[PBE+D3(BJ)] ZrSnS4 in P2/m, sheet, 4 layers: cleaving energy = 0.38 J m-2
[r²SCAN] cubic magnesium nickel zinc germanide (Mg₆Ni₈Zn₈Ge₇) in Fm3̄m: formation enthalpy = -0.16 eV/atom
[PBEsol] wurtzite GaN in P63mc: softest optical mode frequency at q = 0 (negative if unstable) = 137.9 cm-1, orientation-averaged phonon thermal conductivity at room temperature = 216.0 W/(m·K), κ_ph(300 K) perpendicular to the c axis = 216.5 W/(m·K), c-axis lattice thermal conductivity at room temperature = 214.8 W/(m·K), orientation-averaged phonon thermal conductivity at room temperature for isotopically pure material = 290.1 W/(m·K) [observed: thermal conductivity 2 W/(cm K), or 200 W/(m K) (approximate), thermal conductivity 2 W/(cm K) (single crystal, 1e+18 carriers per cm³, in the basal plane, 298 K, n-type, laser flash), thermal conductivity 200 W/(m K) (along c)]
[r²SCAN] AgScF6 in P21/c: mass density = 3.75 g/cc, signed distance to the hull of all other phases (positive above) = 19 meV/atom, cohesive energy = 4.21 eV/atom
[r2SCAN+rVV10] orthorhombic indium(II) sulfide: magnetic moment = 0.00 Bohr magnetons per atom
[r2SCAN+rVV10] orthorhombic intermetallic BaZnAl in Pmma: mass density = 4.89 g/cc, cohesive energy = 2.79 eV/atom, DOS at the Fermi level = 0.472 per eV per atom
[PBEsol] Mg3InC in Pm-3m (remark: without LO-TO splitting): maximum zone-center phonon frequency (no LO-TO splitting) = 509 cm-1
[r2SCAN+rVV10] rhombohedral barium hafnium chloride (BaHfCl₆) in R3̄: magnetic moment = 0.00 Bohr magnetons per atom
[r²SCAN] HfSiC2 in P3m1: hole effective mass (harmonic mean over directions) = 1.054 m_e
[PBE] β-cristobalite-type germanium(IV) oxide in I4̄2d: mass density = 3.46 g/cc, signed distance to the hull of all other phases (positive above) = -389 meV/atom, cohesive energy = 4.92 eV/atom [observed: GeO2 (tetragonal, P42/mnm): density 6.24 g/cm³, cohesive energy 4.9919 eV per atom (0 K)]
[PET-OMAD-S (machine-learned potential)] monoclinic CSi₄ in Cm, under biaxial strain of +1% in the (0001) plane: E_strained − E_unstrained = 1.907 meV/atom, mean in-plane normal stress in the tension-positive convention = 1.903 GPa
[r2SCAN+rVV10] orthorhombic INZn₂ in Pnma: B_0 = 68 GPa
[r2SCAN+rVV10] tetragonal lithium titanium nitride (Li₂TiN₂) in I4̄2d: calculated electronic band gap = 3.00 eV
[r²SCAN] cubic thallium silver copper fluoride (Tl₂AgCuF₆) in Fm3̄m: mass density = 7.58 g/cc, cohesive energy = 3.41 eV/atom
[r2SCAN, for the best-conducting or the mean polarisation] C15 LuRh₂ in Fd3̄m: lowest plasmon energy for the electric field along the most conductive direction or averaged over directions = 10.11 eV
[PBE+D3(BJ)] β-plumbous oxide, two-dimensional crystal, 1 monolayer: cleaving energy = 0.39 J m-2
[r²SCAN] YAu2Si2 in I4/mmm: mass density = 9.74 g/cc, cohesive energy = 4.66 eV/atom, DOS at the Fermi level = 0.23 per eV per atom
[r²SCAN] cubic CLaN₃Th₃ in Pm3̄m, (100)-oriented surface: surface energy γ = 0.96 J m-2
[PBE] rhombohedral C₂SiTi in R3m (remark: without LO-TO splitting): maximum zone-center phonon frequency (no LO-TO splitting) = 742 cm-1
[MACE-MPA-0 (machine-learned potential)] ZnLa in Pm-3m, on the lattice of MgLa: polycrystalline P-wave velocity = 3.152 km/s, polycrystalline shear wave velocity = 1.810 km/s, elastic Debye temperature θ_D = 190.2 K
[r²SCAN] LaRh3B2 in P6/mmm: mass density = 9.52 g/cc, signed distance to the hull of all other phases (positive above) = 20 meV/atom, cohesive energy = 6.16 eV/atom, DOS at the Fermi level = 0.48 per eV per atom
[r2SCAN+rVV10] cubic PbI₂ (plumbous iodide) in Fm3̄m: mass density = 6.31 g/cc, signed distance to the hull of all other phases (positive above) = 113 meV/atom, cohesive energy = 2.62 eV/atom [observed: PbI2 (P-3m1): cohesive energy 1.97 eV per atom; PbI2 (hexagonal (brucite type), P-3m1): density 6.16 g/cm³]
[r²SCAN] trigonal Be₂F₃Li₃O₂ in P3̄m1: magnetic moment = 0.00 Bohr magnetons per atom
[r²SCAN] Sr6Hg4Si in P4/mmm: formation enthalpy = -0.51 eV/atom
[rev-vdW-DF2] CsSbO3 in P-31c: formation enthalpy = -1.64 eV/atom
[r2SCAN+rVV10] Ag2BrCl in P4/mmm: mass density = 6.18 g/cc, signed distance to the hull of all other phases (positive above) = 7 meV/atom, cohesive energy = 2.83 eV/atom
[r²SCAN] C15 LaRh₂: mass density = 10.22 g/cc, average distance from each atom to its closest neighbor = 2.861 angstrom, unit cell dimension a = 7.651 angstrom, ⟨d⟩ from the La site to its 16 NNs = 3.207 angstrom [observed: a = 7.647 Å (diffraction)]
[PET-OMAD-S+D3(BJ) (machine-learned potential)] monoclinic Br₂CdCl₂Mg in Cm, two-dimensional crystal, 2L: cleaving energy = 0.30 J m-2
[r²SCAN] rhombohedral scandium hafnium nitride (ScHfN₂) in R3̄m: minimum plasma energy over polarizations = 6.77 eV, solar absorptivity of a planar surface = 24 %, plasmonic figure of merit −ε′/ε″ at 633 nm = 6.94, reflectivity R(λ = 633 nm) = 90 %, reflectance contrast between polarisations at 633 nm = 2 points, second-largest principal plasma energy ħω_p as a fraction of the largest = 1
[isotropic Eliashberg theory in r2SCAN] tetragonal AgBr₄Cl₂Cs₂Ge in I4/mmm: superconducting transition temperature from isotropic Eliashberg theory = 7.1 K
[r²SCAN] orthorhombic intermetallic VPd₂ in Immm: C* = 2, L* colour parameter = 83, CIELAB red–green component = -2, CIE b* = -1, minimum plasma energy over polarizations = 3.23 eV, solar absorptivity of a planar surface = 37 %
[r2SCAN with independent particles and HSE06's gap, at long wavelengths] In3AsSe3 in Amm2, gap: HSE06, wavelength: 589, thickness: 500: n(0) (IPA) = 2.72, Δn(ω→0) in the IPA = 0.037